DFT results

[r2SCAN+rVV10] film of tetragonal NbP(001) on orthorhombic Ag₃PSe₄(010): shortest distance across = 2.48 Å
[r2SCAN+U] brownmillerite Ca₂Cr₂O₅: rms displacement along one axis at 298 K (Ca) = 0.083 Å, rms displacement along one axis at 298 K (Cr) = 0.065 Å, rms displacement along one axis at 298 K (O) = 0.090 Å
[r²SCAN] monoclinic Y₂Cu₇Zn₃ (P2/m): permittivity at 633 nm (ε1) = -14, permittivity at 633 nm (ε2) = 8.1
[r2SCAN+rVV10] monoclinic Ca₆As₂PBr₃ (C2/m): energy above hull = 7 meV/atom, cohesive energy = 4.09 eV/atom, density = 3.34 g/cm³
[r2SCAN+rVV10] rhombohedral PbSb₂Te₄ (R-3m), 121Sb Mössbauer effect: isomer shift against InSb (Sb) = -6.34 mm/s
[r2SCAN+U] trigonal BaMnTeO₆ (P312), evaluated at temperature T = 300 K: lattice thermal conductivity = 8.1 W/(m K), isotopically pure lattice thermal conductivity = 8.2 W/(m K), lattice thermal conductivity in 100 nm grains = 5.8 W/(m K), lattice thermal diffusivity = 3.9 mm²/s, isochoric heat capacity = 2.08 MJ/(m³ K), heat capacity weighted anharmonic linewidth percent of frequency = 0.87
[r²SCAN] MgRh2RuO6 (R3): mean phonon frequency (Mg) = 329 cm-1, mean phonon frequency (Rh) = 238 cm-1, mean phonon frequency (Ru) = 243 cm-1, mean phonon frequency (O) = 478 cm-1
[r2SCAN with HSE06 band edges] tetragonal BaLa₂ZnS₅ (I4/mcm), point defect V_Zn, in the growth limit that most favours this defect: formation energy with Fermi level in mid gap = 0.56 eV
[BEEF-vdW] orthorhombic tantalum diboride (Pmmn): density of states within about 0.2 eV of the Fermi level = 0.487 states/eV per atom, shear modulus (Hill average) = 161.4 GPa, Young's modulus (Hill average) = 398.8 GPa, Poisson's ratio (Hill average) = 0.235, longitudinal speed of sound in a polycrystal = 6.615 km/s, transverse speed of sound in a polycrystal = 3.892 km/s [lab value: TaB2 (P6/mmm): shear modulus 228 GPa (powder), Young's modulus 478 GPa (ceramic, 298 K, extrapolated to zero porosity)]
[derived from AMSET without the carriers' screening of phonons (r2SCAN's bands fitted to HSE06's, with spin-orbit coupling), and from the phonons' Boltzmann equation (r2SCAN)] monoclinic AgZnGaS₃ (Cm): peak figure of merit with holes at 600 K for the lattice scaled from 300 K = 0.282
[r2SCAN+rVV10] rhombohedral InTi₃Se₆ (R-3): permittivity at 633 nm (ε1) = 2.7, permittivity at 633 nm (ε2) = 6.3
[r2SCAN+rVV10] hexagonal Sn₂Se₃Te (P-6m2): density = 6.365 g/cm³, mean distance to the nearest neighbour = 2.866 Å, lattice constant a = 3.892 Å, lattice constant c = 23.94 Å, mean distance from the Sn site to its 6 nearest neighbours = 2.873 Å